First-principles data

CTe2 in P42/mnm | optB88-vdW | theoretical smallest direct gap: 1.452 eV
Mg2TiGeSe6 in R3 | HSE12s | theoretical smallest direct gap: 0.661 eV
ScBr2I in C2/m, +2.4% equibiaxial strain in (001), other strain components zero | RS-DDH | theoretical smallest direct gap: 4.645 eV
M-type lutetium tantalate in C2/c, +2% biaxial strain parallel to (100) | WC | theoretical smallest direct gap: 4.182 eV
C6H6BrN in P21/m, P = 6 GPa | MS1 | theoretical smallest direct gap: 3.861 eV
Pb2MgSSe2 in P3m1 | r2SCAN | theoretical smallest direct gap: 1.091 eV
PbCd3S4 in Pm, +0.75% biaxial strain in the (001) plane | r2SCAN | theoretical smallest direct gap: 2.044 eV
Sr2AsI in R-3m, ε_[1-100] = +1.5%, uniaxial | evGW0@r2SCAN | theoretical smallest direct gap: 2.799 eV
Rb2TeI6 in Fm-3m | HSE06 | theoretical smallest direct gap: 2.276 eV
Cs2CdAsH in P21/m, (100) surface, 7.2 Å film | N12-SX | theoretical smallest direct gap: 1.322 eV
Al3InP2As2 in Amm2, ε_[100] = +1.2%, uniaxial | HSE06 | theoretical smallest direct gap: 1.998 eV
PbGaAlS4 in P4/nbm | PBEsol | theoretical smallest direct gap: 2.009 eV
MgCd2HgSeTe3 in Cm | GW (G0W0 from r2SCAN) | theoretical smallest direct gap: 1.369 eV
Sn2S3Se in C2/m, +2% biaxial strain in the (001) plane, other dimensions held | r2SCAN+D3(BJ) | theoretical smallest direct gap: 1.258 eV
Tl2Li2STe3 in C2 | HSE06 | theoretical smallest direct gap: 1.287 eV | hole mass (harmonic mean over directions): 0.316 m_e
IrTiSb in F-43m, fixed TiIrBi cell | SCAN | theoretical smallest direct gap: 1.585 eV; vs lab value: unstrained IrTiSb (F-43m): smallest direct gap 2.4 eV (powder, diffuse reflectance)
CaRaSe2 in R-3m | SOGGA | theoretical smallest direct gap: 2.195 eV
HgPb4S5 in I4/mmm | HSE06 | theoretical smallest direct gap: 1.299 eV
CH4P2Se in P21212, P = 0.5 GPa | HSE12s | theoretical smallest direct gap: 2.002 eV
Sn4SiS4Se6 in P3m1 | r2SCAN0 | theoretical smallest direct gap: 2.350 eV
Ra2GeO4 in I4/mmm, (001) surface, 13.3 Å film | r2SCAN-L | theoretical smallest direct gap: 2.098 eV
YGaI2Cl2 in P-1, +2% biaxial strain in the (001) plane, other dimensions held | vdW-DF | theoretical smallest direct gap: 1.845 eV
rhombohedral BTO in R3m, +0.8% biaxial strain parallel to (11-20) | TPSS | theoretical smallest direct gap: 2.236 eV; vs lab value: unstrained BaTiO3 (tetragonal, P4mm): smallest direct gap 3.13 eV (single crystal, 298 K, from k^2 extrapolation, optical absorption edge)
PdRb2H4 in I4/mmm, (100) surface plane, t_film = 12.0 Å | HSE06 | theoretical smallest direct gap: 3.823 eV
α-carbon monoxide, -3.6% uniaxial deformation along [001], cell otherwise fixed | rev-vdW-DF2 | theoretical smallest direct gap: 5.709 eV
BiAcNa2Se4 in P2/m | HSE06 | theoretical smallest direct gap: 2.439 eV
Al4InAs3Sb2 in Imm2 | r2SCAN | theoretical smallest direct gap: 1.274 eV
alpha-mercuric sulfide | HSE06+D3(BJ) | theoretical smallest direct gap: 2.142 eV; vs lab value: band gap 2.1 eV (red HgS)
ZrCa2O4 in Pbam, (010) surface plane, t_film = 4.9 Å | HSE06 | theoretical smallest direct gap: 4.664 eV
Sn2BiNbO6 in R3 | rev-vdW-DF2 | theoretical smallest direct gap: 2.509 eV
NaTaF6 in P42/mcm, +6.75% shear strain between [001] and [110] | HSE06 | theoretical smallest direct gap: 8.461 eV | hole mass (harmonic mean over directions): 5.008 m_e | energy relative to the unstrained cell: 0.006 meV/atom | shear stress: 0.116 GPa
Al2SrB2O7 in R32, fixed CaAl2B2O7 cell | N12 | theoretical smallest direct gap: 5.396 eV